First-principles data

AgSnTeS4 (Imma); r²SCAN; density 4.76 g/cm³
pyrophanite (MnTiO3) (R-3); HSE; highest phonon at Γ with LO-TO splitting 768 cm⁻¹
ScAlN2 (Pmc21), interstitial H, in the growth that favours it most; r²SCAN with HSE06 band edges; formation energy with Fermi level at valence band top (charge +1) -0.65 eV; formation energy with Fermi level at valence band top (charge -1) 4.16 eV
Nb$_{3}$As$_{2}$ (P4/m); r²SCAN; interband ε2 (3 eV) 14; interband ε2 (5 eV) 13
RuO$_{2}$F (Pnna), 600 K; r²SCAN; median speed (heat carriers along the worst direction) 1.6 km/s; median lifetime (heat carriers along the worst direction) 8.0 ps
NaBr, bromine vacancy diffusion, rock-salt, q = +1; CCSD(T) embedded in RPA+; migration barrier (one hop, over the shortest distance, 4.21 Å) 0.79 eV
Sr2Mg2SiGa (P21/m); r²SCAN; density 3.325 g/cm³; mean distance to the nearest neighbour 2.986 Å; lattice constant a 8.995 Å; lattice constant b 4.499 Å; lattice constant c 9.052 Å; β of the conventional cell 118.7 °
MgSn2 (Fddd); r²SCAN; states at Fermi level with spin-orbit coupling 0.44 per eV per atom
Y2Ti3Si4 (P21/c); r²SCAN; site moments (Y) 0.04 μB
Rh$_{5}$NiHf$_{6}$ (Immm); r²SCAN; plasma frequency 4.57 eV; rms Fermi velocity 4.61 ×10⁵ m/s; resistivity times mean free path 11.4 ×10⁻¹⁶ Ω m²; lowest plasma frequency 3.76 eV; highest plasma frequency 5.84 eV; resistivity times mean free path along best axis 7.06 ×10⁻¹⁶ Ω m²
LiMnO2 (Pmmn); r²SCAN+U; energy of formation -2.17 eV/atom; vs measured: formation enthalpy -839.4 kJ/mol (powder, 300 K)
K2RhCl2F4 (I4/mmm); r²SCAN; magnetisation 0.067 T
RuCo$_{5}$Mn$_{6}$ (Immm); r²SCAN; field gradient Vzz (Ru) 1.04 ×10²¹ V/m²; field gradient's asymmetry (Ru) 0.29; quadrupole coupling size (Ru) 11.6 MHz; highest NQR line (Ru) 3.42 MHz
AlSi$_{3}$C$_{3}$N (P3m1); r²SCAN; energy above competing phases 27 meV/atom
V6PdGa (Pm-3); MACE-MPA-0 (machine-learned potential); volume 13.7 Å³/atom
In$_{4}$Pd$_{2}$Mg (P4/mmm); r²SCAN; energy of formation -0.40 eV/atom
Zn$_{2}$AsN$_{3}$ (Cmc2$_{1}$); M08-HX; calculated band gap 6.18 eV
Ti$_{4}$As$_{2}$O$_{11}$ (C2/c); a search for surface states (r²SCAN); calculated semilocal surface band gap 2.10 eV
Sn$_{2}$Al$_{2}$Y (Cmcm); r²SCAN; permittivity at 633 nm (ε1) -19; permittivity at 633 nm (ε2) 28
K$_{19}$InSnC$_{11}$N$_{22}$ (P1); r²SCAN+rVV10; density 2.41 g/cm³; energy above competing phases 41 meV/atom; cohesive energy 4.49 eV/atom
C15 Al$_{2}$Ca (Fd$\bar{3}$m), (110) surface, top layer half a plane of Al, then CaAl; r²SCAN; work function 3.80 eV
Fm-3m CaF2(110) on Cmcm Sr2Ta2O7(010); r²SCAN+rVV10; work of separation 1.51 J/m²; shortest distance across 2.47 Å; interface dipole -1.01 eV
Zn$_{8}$Ni (I4/mmm), in the unit cell of NiAg$_{8}$; GGA-PBEsol (remark: without LO-TO splitting); top optical phonon 137 cm-1
CuCo3O4 (I4/mmm); r²SCAN+U; calculated band gap 0.00 eV
CrAgP$_{2}$S$_{6}$ (P2/c), 2D sheet, thickness of 2 layers; rVV10 (remark: not the ground state); cleavage energy 0.35 J/m2
VPd5Zn (P4/mmm); LDA; density of states within about 0.2 eV of the Fermi level 0.464 states/eV per atom
ZnTiO3 (P-1), +2% biaxial strain in the (001) plane, other dimensions held; HSE06+BSE; binding energy of the lowest direct exciton 1.256 eV; energy of the lowest bright exciton 4.077 eV; refractive index at 589 nm with excitons 2.054
GaCuNiSr (R3m); r²SCAN; elastic constant (C11) 158 GPa; elastic constant (C12) 62.4 GPa; elastic constant (C13) 21.1 GPa; elastic constant (C33) 104 GPa; elastic constant (C44) 13.5 GPa; elastic constant (C14) 0.3 GPa
Pb3(AsO4)2 (R-3m); r²SCAN; distance to the next valence band 0.57 eV
Lu$_{4}$Sr$_{3}$O$_{9}$ (R3); r²SCAN; electron Frohlich coupling 2.09; electron polaron binding 126 meV; electron polaron mass 0.64 m_e; hole Frohlich coupling 4.82; hole polaron binding 307 meV; mean longitudinal polar phonon 59 meV
PbMgAt$_{4}$ (C2/m); r²SCAN+SOC; valence spin splitting 0.00 meV; valence spin splitting coefficient α 0.00 eV Å; conduction spin splitting 0.00 meV; conduction spin splitting coefficient α 0.00 eV Å
CsNp2F8 (C2/m); r²SCAN+U; plasma frequency 0.33 eV; rms Fermi velocity 0.28 ×10⁵ m/s; resistivity times mean free path 134 ×10⁻¹⁶ Ω m²; lowest plasma frequency 0.29 eV; highest plasma frequency 0.36 eV; resistivity times mean free path along best axis 109 ×10⁻¹⁶ Ω m²